DFT results

NiNdGe3 [Cmmm] by r2SCAN => 450 nm reflectance 48 %, 550 nm reflectance 53 %, 633 nm reflectance 55 %, 650 nm reflectance 56 %
substitutional Ga on the Si site at the ZrSi(001)/Si(111) interface, 0.49 x 10^14 cm^-2 by r2SCAN (remark: the contact is strongly strained; an idealized interface; this method failed its lab check) => interface segregation energy E_seg with respect to bulk Si -0.83 eV, energy of segregation to the interface from within ZrSi -0.73 eV
ordered Cd0.5Zn0.5Se [Pmn2_1], conduction electrons by r2SCAN+SOC => Seebeck coefficient (1e+18 cm⁻³ doping, 300 K) -223 μV/K, Seebeck coefficient (1e+19 cm⁻³ doping, 300 K) -76 μV/K, Seebeck coefficient (1e+20 cm⁻³ doping, 300 K) -21 μV/K
GaPt2Sc2 [C2/c] by r2SCAN => electric field gradient V_zz at Sc 1.71 ×10²¹ V/m², asymmetry parameter of the electric field gradient at Sc 0.75, absolute value of the nuclear quadrupole coupling constant of scandium 9.11 MHz, highest zero-field quadrupole resonance frequency of the Sc nuclei 1.83 MHz, electric field gradient V_zz at Ga -4.57 ×10²¹ V/m², asymmetry parameter of the electric field gradient at Ga 0.02
Ag2Y2Te3S [Cm] by r2SCAN and r2SCAN+rVV10 (remark: signs depend on the cell's orientation) => EO coefficient r51 -1.15 pm/V, EO coefficient r13 -0.84 pm/V, EO coefficient r62 0.81 pm/V, EO coefficient r21 0.03 pm/V
Al2PdCa [Pnma] by r2SCAN => Pd 4d PDOS per atom integrated over occupied states 9.4, centroid of the occupied Pd 4d PDOS (E_F = 0) -4.03 eV, Al 3p PDOS per atom integrated over occupied states 2.5, centroid of the occupied Al 3p PDOS (E_F = 0) -2.76 eV
ZnHg3CdS5 [R3m], at 0.5 gigapascals by r2SCAN => lowest optical-branch frequency at the BZ center (negative for an imaginary mode) 17.45 cm⁻¹
Zn2TiO4 [P-3m1] by MACE-MPA-0 (machine-learned potential) => V/N 12.0 A^3/atom; vs observed: Zn2TiO4 (P4322): volume = 10.81 Å³/atom (diffraction)
MgHf2C [R-3m] by LDA (VWN) => density of states within about 0.2 eV of the Fermi energy 0.472 states/eV per atom, Fermi velocity averaged over the Fermi surface 3.572 10⁵ m/s
(01-12)-oriented VNaO3 surface [R3c] by r2SCAN => surface energy σ 0.56 J/m^2
InAg2Ca [Fm-3m] by r2SCAN => unscreened Drude plasma energy 6.35 eV, lowest plasmon energy ħω_pl 3.56 eV, energy width of the transparent range above the plasmon 0.00 eV, −ε_1/ε_2 at 633 nm 1.4, solar energy absorption of an opaque layer 26 %, fraction of daylight transmitted by a 10-nm-thick film 36 %
stannite InZn2CuS4 [I-42m] by r2SCAN => maximum polar-mode LO frequency ω_LO 352 cm⁻¹
AlZnPt2Ca2 [Ibam] by r2SCAN => width of the photon-energy range with hyperbolic dispersion 0.00 eV, absorptive part ε_2 of the interband dielectric function averaged from 800 to 2500 nm 29
CaBiO3 [R3] by r2SCAN => convex hull distance ΔE_hull 0.0 meV/atom, cohesive energy E_c 4.59 eV/atom, calculated density 6.66 g/cm³, ΔH_f (incl. SOC) -1.923 eV/atom
CdSnP2(100) on BeTe(100), lattice match 2 by r2SCAN+rVV10 with HSE06 band edges (remark: not checked against measurements) => valence-band offset (CdSnP2 minus BeTe) -0.47 eV, conduction-band offset (CdSnP2 minus BeTe) -1.66 eV
TaSr2NO3 [Cmcm] by WC => theoretical largest energy gap near the Fermi level 0.943 eV, theoretical occupied-unoccupied gap 0.943 eV